| Crystal | Symmetry | Method | Remark | Largest local moment [μ_B] | Magnetization [T] | abs((N_↑ − N_↓)/(N_↑ + N_↓)) at EF [%] | Energy change from FM to the most stable non-FM ordering [meV per magnetic atom] | experiment |
|---|---|---|---|---|---|---|---|---|
| Sr3Ru8O16 | P-1 | DFT (r2SCAN) | the magnetic order is undecided | 0.31 | 0.06 | 78 | -2 | - |
| MnBaGe | No. 129 | DFT (r2SCAN) | - | 4.08 | 0.00 | 0.00 | -217 | ordered moment 3.7 μB (powder, for Mn, neutron diffraction) |